Calculated properties

Q: What does r²SCAN give for Ca2Pt2Sn3 in C2/m?
A: The avg. Bader vol. (Ca) is 14.4 Å³, the avg. Bader vol. (Pt) is 28.2 Å³ and the avg. Bader vol. (Sn) is 25.3 Å³.

Task: estimate the r²SCAN result for PdSnSb in P21/c.
Answer: C46 0.4 GPa

Task: estimate the PBEsol result for Na2CdSTe in P3m1.
Answer: effective mass of electrons 0.13 mₑ

Q: What does r²SCAN give for trigonal TlAgBaF₆ in P312?
A: The computed band-gap energy is 1.81 eV.

Q: What does HSE06 give for chalcopyrite CuGaTe₂?
A: The V/N is 27.6 Å³/atom.

Q: What does r²SCAN give for orthorhombic Hf₂ZrIrAu₂Al₃ in Amm2?
A: The electron occupation of the 5d subshell per gold atom is 9.4, the mean energy of the filled gold 5d states measured from the Fermi level is -5.76 eV, the electron occupation of the 3p subshell per aluminum atom is 2.5 and the mean energy of the filled aluminum 3p states measured from the Fermi level is -3.38 eV.

Q: What does HSE06 give for trigonal HfTiGe₂C₄ in P3m1?
A: The frequency of the lowest Γ-point optical mode (negative values denote imaginary frequencies) is 53.56 cm⁻¹.

Q: What does r²SCAN give for LuCuZnAsP in P3m1?
A: The density is 7.58 g/cm³, the energy relative to competing phases is 1 meV per atom and the E_coh is 4.01 eV per atom.

Q: What does PBEsol give for ZnTe in P6422 (+2.25% uniaxial strain along [0001])?
A: The V/N is 25.3 Å³/atom.
Measurements on unstrained ZnTe (F-43m) find a volume of 28.22 Å³/atom (diffraction).

Task: estimate the r2SCAN+rVV10 result for tetragonal YMnB in P4/nmm.
Answer: exfoliation energy 122.1 meV/Å², exfoliation energy 255 meV per atom, monolayer DOS at E_F 0.65 per eV per atom, work function of the layer 3.55 eV and net moment μ_net of the free-standing layer 1.56 μB per formula unit

Task: estimate the AM05 result for cubic Rb₂CuTlF₆ in Fm3̄m.
Answer: electronic density of states near the Fermi level (within about 0.2 eV) 0.296 states/eV per atom, degree of spin polarisation around E_F -65.08 % and maximum local spin moment 0.298 μ_B

Task: estimate the PET-OMat-S (machine-learned potential) result for cubic YNi₄Cd in F4̄3m (-1% biaxial strain in the (001) plane).
Answer: V/N 14.3 Å³/atom

Q: What does HSE06 give for monoclinic GaVO₃ in P2₁/m?
A: The electronic contribution to the dielectric constant is 3.91, the refraction index is 1.98, the birefringence is 0.155, the reflectivity below the band gap is 0.108 and the electronic polarizability α_e is 6.68 Å³ per formula unit.

Task: estimate the Boltzmann equation in PET-MAD, on a structure that the potential relaxed and DFT didn't result for BaHgAuAlTe4 in P31 (temperature: 300).
Answer: relative coherence contribution to the lattice thermal conductivity at 300 K (BTE, machine-learned potential) 31.00 %, relative weight of the four-phonon channel in the scattering of phonons that carry heat, from MLIP-based Boltzmann transport at 300 K 17.0 %, Λ_50 at 300 K (phonon BTE, MLIP) 15.0 nm, MLIP lattice thermal conductivity in the a direction at 300 K from the phonon BTE 0.36 W/mK, MLIP-BTE κ_l ∥ b at 300 K 0.36 W/mK and lattice thermal conductivity along [001] at 300 K obtained by solving the BTE with MLIP force constants 0.24 W/mK

Q: What does r²SCAN give for rhombohedral Ba₂MgB₆O₁₂ in R3̄?
A: The splitting of the top two valence bands is 0.07 eV.

Q: What does r²SCAN give for monoclinic Ag₂CdSiTe₃S in Cm?
A: The index of refraction (polarization at polar angle 72° from z, azimuth 180° from x) is 2.800, the refractive index n_b (E ∥ b) is 2.945 and the index of refraction (polarization at polar angle 18° from z, azimuth 0° from x) is 2.950.

Q: What does r2SCAN with HSE06 band edges give for tellurium replacing antimony (Te(Sb)) in tetragonal Hf₂Pd₂AlSb in I4̄2d (in the growth that favours it most)?
A: The E_form (E_F at midgap) is 0.78 eV.

Q: What does r2SCAN+rVV10 give for iron replacing cobalt (Fe(Co)) in hexagonal HCoOCl in P6₃mc (5.56% Fe)?
A: The total spin moment per cell is 55 μ_B and the maximum local spin moment is 3.611 μ_B.

Task: estimate the PBEsol+DMFT result for monoclinic V₂MoRuN₂ in C2.
Answer: largest long-lived d-shell local moment in the paramagnetic state 0.169 μ_B, largest equal-time local magnetic moment of any d shell 1.776 μ_B and effective mass enhancement 1.235

Task: estimate the r²SCAN result for cubic CoAlSi in F4̄3m.
Answer: bulk elastic modulus 160 GPa

Q: What does r2SCAN+U give for tetragonal Sr₂MnRhO₆ in I4/m?
A: The total magnetic moment per atom is 0.42 μB/atom.

Task: estimate the r²SCAN result for orthorhombic PtSn₂ in Pnnm.
Answer: electronic density of states near the Fermi level (within about 0.2 eV) 0.478 states/eV per atom

Q: What does r2SCAN with spin–orbit coupling give for holes in the valence band of monoclinic Ta₂PdSe₆ in C2/m (remark: The undoped crystal's own electrons and holes change the coefficient by 10 μV/K or more up to 10²⁰ per cm³ at 300 K, up to 10²⁰ at 600 K and up to 10²¹ at 900 K, and the second set's often at heavier doping and lower temperature too. Those values, of which some even have their sign reversed, hang on the overlap, and on giving electrons and holes the same relaxation time. r2SCAN can close a real gap)?
A: The Seebeck coefficient S at T = 300 K and doping concentration 1e+18 cm⁻³ is -15 μV/K, the Seebeck coefficient S at T = 300 K and doping concentration 1e+19 cm⁻³ is -15 μV/K, the Seebeck coefficient S at T = 300 K and doping concentration 1e+20 cm⁻³ is -14 μV/K and the Seebeck coefficient S at T = 300 K and doping concentration 1e+21 cm⁻³ is 3 μV/K.

Q: What does r²SCAN give for trigonal Ga₂AlN₃ in P3m1 (at 5 GPa)?
A: The frequency of the lowest Γ-point optical mode (negative values denote imaginary frequencies) is 128.4 cm⁻¹, the mean κ_lat (T = 300 K) is 162.6 W/mK, the in-plane (⊥ c) lattice thermal conductivity at 300 K is 182.7 W/mK, the κ_L along the c axis at 300 K is 122.5 W/mK and the direction-averaged lattice contribution to the thermal conductivity at 300 K with every element isotopically pure is 183.9 W/mK.

Q: What does r2SCAN+rVV10 give for tetragonal Sr₂RhPd₃Bi₄ in P4̄m2?
A: The (ρλ)_max (worst transport axis) is 93.7 ×10⁻¹⁶ Ω m².

Q: What does PBEsol give for Ni2Pd4Ge3 in Amm2 (-2% biaxial strain in the (001) plane)?
A: The V/N is 13.6 Å³/atom.

Task: estimate the r2SCAN+rVV10 result for Cs3Pb2I3Cl4 in Immm.
Answer: E_form -1.59 eV per atom

Q: What does r2SCAN+rVV10 give for trigonal BaMg₂As₂(0001)/wurtzite-stannite Cu₂MgSiSe₄(010)?
A: The ideal work of separation is 0.655 J/m^2, the minimum distance across the interface d_min is 2.22 Å and the dipole potential step across the interface is -0.622 eV.

Task: estimate the r2SCAN+rVV10 result for amorphous germanium-tellurium-selenium (24 at.% Ge, 44 at.% Te and 32 at.% Se) (remark: a learned potential made the glass).
Answer: density 4.91 g/cm³

Q: What does r²SCAN give for trigonal CeMg₂Rh₃ in P3̄m1?
A: The principal component of the electric field gradient at the magnesium site is -0.10 ×10²¹ V/m², the EFG asymmetry (Mg) is 0.00, the unsigned quadrupole coupling constant (QCC) of Mg is 0.464 MHz and the highest-frequency Mg NQR line is 0.139 MHz.

Task: estimate the r²SCAN result for orthorhombic Ba₃ZnIn₂ in Cmmm.
Answer: unsigned quadrupole coupling constant (QCC) of In 25.7 MHz and highest-frequency In NQR line 3.96 MHz

Q: What does r²SCAN give for A-type Y2O3 in P-3m1 (at 600 K)?
A: The 100 × F_cubic/F_harmonic at classical thermal displacements is 20, the percent of heat-carrying phonon scattering due to four-phonon processes is 22 and the percentage of lattice thermal conductivity from wave-like tunnelling is 18.